Computed values

trigonal AlAg [P-3m1, trigonal], 2 + 2 superlattice
functional: EAM (force field)
remark: doubtful: it relaxed to a cell whose proportions differ from the given one's by over 8%
volume: 17.0 Å³ per atom
observed: AlAg (R-3m): volume = 17.18 Å³/atom (diffraction)

C2H6Se2 [Fdd2]
functional: r2SCAN+D4
shear modulus: 4 GPa
Young's modulus: 11 GPa

Ba2IrPdN [P4/mmm]
functional: r2SCAN+rVV10
elastic constant (C11): 108 GPa
elastic constant (C12): 33.3 GPa
elastic constant (C13): 26.1 GPa
elastic constant (C33): 351 GPa
elastic constant (C44): 14.8 GPa
elastic constant (C66): 21.4 GPa

Fr3VOF5 [I4mm]
functional: r2SCAN+U
quadrupole coupling size (O): 1.55 MHz
highest NQR line (O): 0.464 MHz

Sr3V0.5Ti1.5O7 [I4/mmm, tetragonal], disordered solid solution
functional: r2SCAN+U
volume: 12.9 Å³ per atom

orthorhombic Ba3Ga4 [Immm, orthorhombic]
functional: r2SCAN
nearest neighbours (Ga–Ga): 2.57 Å
nearest neighbours (Ba–Ga): 3.48 Å

orthorhombic Na2TeCl5 [Cmcm, orthorhombic]
functional: r2SCAN+rVV10
interband ε2 (0.5 eV): 0.00
interband ε2 (0.75 eV): 0.00
interband ε2 (1 eV): 0.01
interband ε2 (1.25 eV): 0.05
interband ε2 (1.5 eV): 0.07
interband ε2 (2 eV): 0.07

triclinic C24H38N2O4 [P-1, triclinic]
functional: r2SCAN+rVV10 shifted to the HSE06 gap
refractive index at long wavelengths: 1.69
electronic permittivity: 2.87
refractive index at 589 nm: 1.74
birefringence at long wavelengths: 0.295
birefringence at 589 nm: 0.361
Abbe number: 19

MgZnSnF6 [P312]
functional: r2SCAN
field gradient Vzz (Mg): 0.30 ×10²¹ V/m²
field gradient's asymmetry (Mg): 0.00
quadrupole coupling size (Mg): 1.45 MHz
highest NQR line (Mg): 0.434 MHz
field gradient Vzz (Zn): 1.24 ×10²¹ V/m²
field gradient's asymmetry (Zn): 0.00

amorphous 25In2O3–46.2ZnO–28.7ZrO2 (mol%)
functional: r2SCAN+rVV10
remark: a learned potential made the glass
mean Born charge (In): 3.29 e
mean Born charge (O): -2.27 e
mean Born charge (Zn): 2.13 e
mean Born charge (Zr): 4.98 e

CrTaO4 [Pbcn]
functional: r2SCAN+U
energy of formation: -2.79 eV per atom

tetragonal Cs2RbNbOF5(100) surface [I4mm, tetragonal], 6.6 Å film
functional: HSE06
calculated band gap: 0.00 eV

monoclinic PtCu6Zn2 [C2/m, monoclinic]
functional: r2SCAN
shear modulus: 50.3 GPa
Young's modulus: 137 GPa
Poisson ratio: 0.36
density: 10.6 g/cm³
hydrostatic bulk modulus: 161 GPa
universal anisotropy index: 2.0

La2S3 [Pnma], N on S's site, site 4c at 0.15 0.25 0.78
functional: r2SCAN+rVV10 with HSE06 band edges
transition level above valence band (+2/+1): 0.23 eV
transition level below conduction band (+2/+1): 1.49 eV
transition level above valence band (+1/-1): 0.89 eV
transition level below conduction band (+1/-1): 0.84 eV

TeSe [Fddd]
functional: r2SCAN+rVV10
nearest neighbours (Te–Se): 2.53 Å

orthorhombic Ti5Ta5P6 [Amm2, orthorhombic]
functional: r2SCAN
resistivity times mean free path along worst axis: 32.1 ×10⁻¹⁶ Ω m²

orthorhombic Ba3CoRu2O9 [Cmcm, orthorhombic]
functional: r2SCAN+U shifted to the HSE06 gap
refractive index at long wavelengths: 2.44
electronic permittivity: 5.96
refractive index at 589 nm: 2.76
birefringence at long wavelengths: 0.144
birefringence at 589 nm: 0.341
onset of direct absorption at 1 per μm: 2.38 eV

AgAlSiTe4 [I-4], electrons
functional: HSE06 + spin-orbit coupling
Seebeck coefficient at 600 K (doping 1e+18 per cm³): -490 μV/K
Seebeck coefficient at 600 K (doping 1e+19 per cm³): -295 μV/K
Seebeck coefficient at 600 K (doping 1e+20 per cm³): -125 μV/K
Seebeck coefficient at 600 K (doping 1e+21 per cm³): -58 μV/K

CsAlH2 [Cmcm]
functional: r2SCAN
volume: 23.9 Å³ per atom

Rh3GeBi2 [Cmc21], (100) surface, 11.6 Å film
functional: PBEsol
density of states within about 0.2 eV of the Fermi level: 0.700 states/eV per atom

monoclinic Na5WO6 [C2/m, monoclinic]
functional: r2SCAN
mean Bader charge (Na): 0.87 e
mean Bader charge (W): 3.12 e
mean Bader charge (O): -1.25 e

tetragonal Mn2Al [I4/mmm, tetragonal]
functional: r2SCAN
field gradient Vzz (Mn): 3.06 ×10²¹ V/m²
field gradient's asymmetry (Mn): 0.00
quadrupole coupling size (Mn): 24.4 MHz
highest NQR line (Mn): 7.32 MHz
field gradient Vzz (Al): -0.52 ×10²¹ V/m²
field gradient's asymmetry (Al): 0.00

La6CuSe5 [C2/m]
functional: r2SCAN+rVV10
width of hyperbolic range: 0.00 eV
mean interband ε2 from 800 to 2500 nm: 31

monoclinic InGaS2 [P2_1/m, monoclinic]
functional: r2SCAN
net moment: 0.00 μB per atom